Calculated properties

Task: estimate the DFT (PBEsol) result for C (space group Fd-3m) (at 4 GPa).
Answer: average linear thermal expansion coefficient at 300 K 0.968 ppm/K, heat-capacity-weighted average of the mode Grüneisen parameters at 300 K 0.732, heat capacity Cp at 300 K 6.210 J/(mol K) and 298.15 K entropy 2.362 J/(mol K)
When C (diamond, Fd-3m) at ambient pressure is measured, the linear thermal expansion coefficient is 1 10⁻⁶/K (298 K), the Grüneisen parameter is 1.1 (derived from expansion, compressibility and heat capacity), the heat capacity is 6.113 J/(mol K) (298 K) and the standard entropy is 0.5829 cal/(mol K) (298 K).

Q: What does DFT (PBEsol) give for SnSi3 (space group P3m1) (remark: doubtful: differences from other cells or methods may come from unequal k-meshes, smearings or other settings)?
A: The average linear thermal expansion coefficient at 300 K is 0.156 ppm/K, the heat-capacity-weighted average of the mode Grüneisen parameters at 300 K is 0.022, the heat capacity Cp at 300 K is 85.80 J/(mol K) and the 298.15 K entropy is 110.76 J/(mol K).

Task: estimate the PET-OMAD-S (machine-learned potential) result for scheelite-type BaWO4 (space group I41/a).
Answer: average linear thermal expansion coefficient at 300 K 12.24 ppm/K, heat-capacity-weighted average of the mode Grüneisen parameters at 300 K 1.115, heat capacity Cp at 300 K 118.68 J/(mol K) and 298.15 K entropy 158.10 J/(mol K)
Measurements on BaWO4 (I41/a) find a linear thermal expansion coefficient of 23 10⁻⁶/K (tetragonal, along c), a heat capacity of 133.8 J/(mol K) (298 K) and a standard entropy of 152 J/(mol K) (tetragonal).

Task: estimate the PET-OMAD-S (machine-learned potential) result for BaHg (space group #221).
Answer: average linear thermal expansion coefficient at 300 K 24.36 ppm/K, heat-capacity-weighted average of the mode Grüneisen parameters at 300 K 1.625, heat capacity Cp at 300 K 51.32 J/(mol K) and 298.15 K entropy 118.82 J/(mol K)

Q: What does PET-OMAD-S (machine-learned potential) give for BaLi (space group Pm-3m)?
A: The average linear thermal expansion coefficient at 300 K is 13.84 ppm/K, the heat-capacity-weighted average of the mode Grüneisen parameters at 300 K is 0.406, the heat capacity Cp at 300 K is 48.38 J/(mol K) and the 298.15 K entropy is 93.10 J/(mol K).

Q: What does DFT (PBEsol) give for B2 NiAl (space group Pm-3m)?
A: The average linear thermal expansion coefficient at 300 K is 11.79 ppm/K, the heat-capacity-weighted average of the mode Grüneisen parameters at 300 K is 1.921, the heat capacity Cp at 300 K is 45.90 J/(mol K) and the 298.15 K entropy is 51.40 J/(mol K).
When it is measured, the linear thermal expansion coefficient is 15.1 10⁻⁶/K (B2 (CsCl type)), the heat capacity is 45.9 J/(mol K) (300 K) and the standard entropy is 54.1 J/(mol K) (cubic, 298 K).

Task: estimate the DFT (PBEsol) result for K4Mg4Sb3P (space group I4mm).
Answer: average linear thermal expansion coefficient at 300 K 22.07 ppm/K, heat-capacity-weighted average of the mode Grüneisen parameters at 300 K 1.197, heat capacity Cp at 300 K 291.7 J/(mol K) and 298.15 K entropy 451.4 J/(mol K)

Task: estimate the DFT (PBEsol) result for Mo.
Answer: average linear thermal expansion coefficient at 300 K 4.966 ppm/K, heat-capacity-weighted average of the mode Grüneisen parameters at 300 K 1.638, heat capacity Cp at 300 K 23.79 J/(mol K) and 298.15 K entropy 28.77 J/(mol K)
Experimentally, it has a linear thermal expansion coefficient of 5.2 10⁻⁶/K (293 to 473 K), a Grüneisen parameter of 1.58 (at normal volume (V/V0 = 1)), a heat capacity of 24.1 J/(mol K) and a standard entropy of 28.66 J/(mol K) (bcc, 298.15 K).

Q: What does DFT (PBEsol) give for CsCl-type CaHg?
A: The average linear thermal expansion coefficient at 300 K is 21.19 ppm/K, the heat-capacity-weighted average of the mode Grüneisen parameters at 300 K is 1.699, the heat capacity Cp at 300 K is 51.04 J/(mol K) and the 298.15 K entropy is 95.84 J/(mol K).

Task: estimate the DFT (PBEsol) result for LaRu2Si2 (space group #69).
Answer: average linear thermal expansion coefficient at 300 K 6.700 ppm/K, heat-capacity-weighted average of the mode Grüneisen parameters at 300 K 1.259, heat capacity Cp at 300 K 113.20 J/(mol K) and 298.15 K entropy 137.80 J/(mol K)

Task: estimate the DFT (PBE) result for NaCl-type KI.
Answer: average linear thermal expansion coefficient at 300 K 45.67 ppm/K, heat-capacity-weighted average of the mode Grüneisen parameters at 300 K 1.648, heat capacity Cp at 300 K 52.72 J/(mol K) and 298.15 K entropy 109.98 J/(mol K)
As measured, KI (Fm-3m) has a linear thermal expansion coefficient of 41 10⁻⁶/K (273 K), a Grüneisen parameter of 1.63 (298.15 K, thermodynamic), a heat capacity of 52.93 J/(mol K) (298 K) and a standard entropy of 106.32 J/(mol K) (298.15 K).

Q: What does PET-OMAD-S (machine-learned potential) give for rock-salt ScN (space group #225)?
A: The average linear thermal expansion coefficient at 300 K is 7.953 ppm/K, the heat-capacity-weighted average of the mode Grüneisen parameters at 300 K is 1.651, the heat capacity Cp at 300 K is 37.84 J/(mol K) and the 298.15 K entropy is 29.60 J/(mol K).
When ScN (Fm-3m) is measured, the linear thermal expansion coefficient is 8.4 10⁻⁶/K (face-centred cubic, 293 to 1343 K), the heat capacity is 37.1 J/(mol K) (298.15 K) and the standard entropy is 7.1 cal/(mol K) (298 K).

Q: What does DFT (PBEsol) give for hcp Ru (space group P63/mmc)?
A: The average linear thermal expansion coefficient at 300 K is 5.835 ppm/K, the basal-plane linear expansion coefficient α⊥ at 300 K is 5.433 ppm/K, the c-axis coefficient of thermal expansion (CTE) at 300 K is 6.638 ppm/K, the heat-capacity-weighted average of the mode Grüneisen parameters at 300 K is 2.089, the heat capacity Cp at 300 K is 23.77 J/(mol K) and the 298.15 K entropy is 27.44 J/(mol K).
Experimentally, it has a linear thermal expansion coefficient of 6.4 10⁻⁶/K (298 K), a linear thermal expansion coefficient of 6.7 10⁻⁶/K (hcp, in the basal plane, 300 K), a linear thermal expansion coefficient of 8.6 10⁻⁶/K (along c, 293 K), a heat capacity of 24.1 J/(mol K) (298.15 K, evaluated compilation) and a standard entropy of 28.53 J/(mol K) (hcp, 298 K).

Q: What does DFT (LDA) give for Pd?
A: The average linear thermal expansion coefficient at 300 K is 9.594 ppm/K, the heat-capacity-weighted average of the mode Grüneisen parameters at 300 K is 2.244, the heat capacity Cp at 300 K is 25.46 J/(mol K) and the 298.15 K entropy is 35.05 J/(mol K).
In the lab, Pd (Fm-3m) shows a linear thermal expansion coefficient of 11.8 10⁻⁶/K (296 K, annealed), a Grüneisen parameter of 2.18 (at normal volume (V/V0 = 1)), a heat capacity of 25.98 J/(mol K) (298.15 K) and a standard entropy of 37.6 J/(mol K) (298.15 K, evaluated compilation).

Task: estimate the PET-OMAD-S (machine-learned potential) result for ordered BeTe0.5S0.5 (space group #115).
Answer: average linear thermal expansion coefficient at 300 K 9.970 ppm/K, heat-capacity-weighted average of the mode Grüneisen parameters at 300 K 1.184, heat capacity Cp at 300 K 39.86 J/(mol K) and 298.15 K entropy 42.64 J/(mol K)

Q: What does PET-OMAD-S (machine-learned potential) give for ordered Mg0.5Hg0.5 (space group #221)?
A: The average linear thermal expansion coefficient at 300 K is 26.69 ppm/K, the heat-capacity-weighted average of the mode Grüneisen parameters at 300 K is 2.122, the heat capacity Cp at 300 K is 25.34 J/(mol K) and the 298.15 K entropy is 45.61 J/(mol K).

Q: What does DFT (PBEsol) give for NaH (space group Fm-3m) (remark: doubtful)?
A: The average linear thermal expansion coefficient at 300 K is 34.92 ppm/K, the heat-capacity-weighted average of the mode Grüneisen parameters at 300 K is 1.222, the heat capacity Cp at 300 K is 35.60 J/(mol K) and the 298.15 K entropy is 38.08 J/(mol K).
In experiments on NaH (Fm-3m), the linear thermal expansion coefficient is 64 10⁻⁶/K (300 to 673 K), the heat capacity is 36.39 J/(mol K) (298 K) and the standard entropy is 40 J/(mol K) (298.15 K, evaluated compilation).

Q: What does DFT (PBEsol) give for ilmenite CdSnO3 (space group #148)?
A: The average linear thermal expansion coefficient at 300 K is 7.433 ppm/K, the heat-capacity-weighted average of the mode Grüneisen parameters at 300 K is 1.219, the heat capacity Cp at 300 K is 100.90 J/(mol K) and the 298.15 K entropy is 110.85 J/(mol K).

Q: What does PET-OMAD-S (machine-learned potential) give for Sr3Ca (space group Pm-3m)?
A: The average linear thermal expansion coefficient at 300 K is 23.72 ppm/K, the heat-capacity-weighted average of the mode Grüneisen parameters at 300 K is 1.100, the heat capacity Cp at 300 K is 100.76 J/(mol K) and the 298.15 K entropy is 202.44 J/(mol K).

Q: What does PET-OMAD-S (machine-learned potential) give for AlB2-type TaB2?
A: The average linear thermal expansion coefficient at 300 K is 7.871 ppm/K, the heat-capacity-weighted average of the mode Grüneisen parameters at 300 K is 2.047, the heat capacity Cp at 300 K is 51.00 J/(mol K) and the 298.15 K entropy is 48.78 J/(mol K).
As measured, it has a linear thermal expansion coefficient of 8.2 10⁻⁶/K (300 to 1300 K), a heat capacity of 48.12 J/(mol K) (298.15 K) and a standard entropy of 44.4 J/(mol K) (298 K).

Q: What does DFT (PBEsol) give for collapsed tetragonal CaFe2As2?
A: The average linear thermal expansion coefficient at 300 K is 12.31 ppm/K, the heat-capacity-weighted average of the mode Grüneisen parameters at 300 K is 1.523, the heat capacity Cp at 300 K is 117.30 J/(mol K) and the 298.15 K entropy is 139.40 J/(mol K).

Q: What does PET-OMAD-S (machine-learned potential) give for Ca3Ga3SnGe2H3 (space group #146)?
A: The average linear thermal expansion coefficient at 300 K is 18.13 ppm/K, the heat-capacity-weighted average of the mode Grüneisen parameters at 300 K is 1.400, the heat capacity Cp at 300 K is 243.0 J/(mol K) and the 298.15 K entropy is 345.4 J/(mol K).

Q: What does DFT (PBEsol) give for ordered GaSb0.75As0.25 (space group #215)?
A: The average linear thermal expansion coefficient at 300 K is 6.268 ppm/K, the heat-capacity-weighted average of the mode Grüneisen parameters at 300 K is 0.711, the heat capacity Cp at 300 K is 47.62 J/(mol K) and the 298.15 K entropy is 75.46 J/(mol K).

Q: What does DFT (PBEsol) give for KF (space group #225)?
A: The average linear thermal expansion coefficient at 300 K is 32.57 ppm/K, the heat-capacity-weighted average of the mode Grüneisen parameters at 300 K is 1.582, the heat capacity Cp at 300 K is 49.40 J/(mol K) and the 298.15 K entropy is 66.40 J/(mol K).
In experiments on KF (Fm-3m), the linear thermal expansion coefficient is 31.4 10⁻⁶/K (cubic), the Grüneisen parameter is 1.45 (298 K, thermal expansion), the heat capacity is 49.04 J/(mol K) (298 K) and the standard entropy is 66.57 J/(mol K) (298 K).

Task: estimate the DFT (PBEsol) result for B2 MgRh.
Answer: average linear thermal expansion coefficient at 300 K 11.88 ppm/K, heat-capacity-weighted average of the mode Grüneisen parameters at 300 K 1.746, heat capacity Cp at 300 K 47.16 J/(mol K) and 298.15 K entropy 59.76 J/(mol K)

Q: What does PET-OMAD-S (machine-learned potential) give for Nb?
A: The average linear thermal expansion coefficient at 300 K is 8.298 ppm/K, the heat-capacity-weighted average of the mode Grüneisen parameters at 300 K is 1.614, the heat capacity Cp at 300 K is 24.30 J/(mol K) and the 298.15 K entropy is 37.41 J/(mol K).
When it is measured, the linear thermal expansion coefficient is 7.1 10⁻⁶/K (bcc, 298 K), the Grüneisen parameter is 1.6 (298 K), the heat capacity is 24.6 J/(mol K) (298.15 K, evaluated compilation) and the standard entropy is 36.4 J/(mol K) (298.15 K, evaluated compilation).

Q: What does DFT (PBEsol) give for chalcopyrite LiAlTe2?
A: The average linear thermal expansion coefficient at 300 K is 8.938 ppm/K, the heat-capacity-weighted average of the mode Grüneisen parameters at 300 K is 0.626, the heat capacity Cp at 300 K is 91.36 J/(mol K) and the 298.15 K entropy is 142.44 J/(mol K).

Q: What does PET-OMAD-S (machine-learned potential) give for NiRu2Al3 (space group #164)?
A: The average linear thermal expansion coefficient at 300 K is 8.762 ppm/K, the heat-capacity-weighted average of the mode Grüneisen parameters at 300 K is 1.750, the heat capacity Cp at 300 K is 133.32 J/(mol K) and the 298.15 K entropy is 141.84 J/(mol K).

Q: What does PET-OMAD-S (machine-learned potential) give for HfCo2Si2 (space group I4/mmm)?
A: The average linear thermal expansion coefficient at 300 K is 8.295 ppm/K, the heat-capacity-weighted average of the mode Grüneisen parameters at 300 K is 1.728, the heat capacity Cp at 300 K is 107.50 J/(mol K) and the 298.15 K entropy is 120.45 J/(mol K).

Q: What does PET-OMAD-S (machine-learned potential) give for rock-salt BaS?
A: The average linear thermal expansion coefficient at 300 K is 13.08 ppm/K, the heat-capacity-weighted average of the mode Grüneisen parameters at 300 K is 1.381, the heat capacity Cp at 300 K is 48.94 J/(mol K) and the 298.15 K entropy is 80.84 J/(mol K).
Experimentally, it has a linear thermal expansion coefficient of 12 10⁻⁶/K (cubic, 298 to 1273 K), a heat capacity of 49.37 J/(mol K) (298 K) and a standard entropy of 78.2 J/(mol K) (cubic, 298 K).

Q: What does PET-OMAD-S (machine-learned potential) give for B3Sb2As (space group #44)?
A: The average linear thermal expansion coefficient at 300 K is 4.376 ppm/K, the heat-capacity-weighted average of the mode Grüneisen parameters at 300 K is 0.758, the heat capacity Cp at 300 K is 111.06 J/(mol K) and the 298.15 K entropy is 120.54 J/(mol K).

Task: estimate the PET-OMAD-S (machine-learned potential) result for antifluorite K2Se (space group #225).
Answer: average linear thermal expansion coefficient at 300 K 30.51 ppm/K, heat-capacity-weighted average of the mode Grüneisen parameters at 300 K 1.401, heat capacity Cp at 300 K 76.14 J/(mol K) and 298.15 K entropy 135.72 J/(mol K)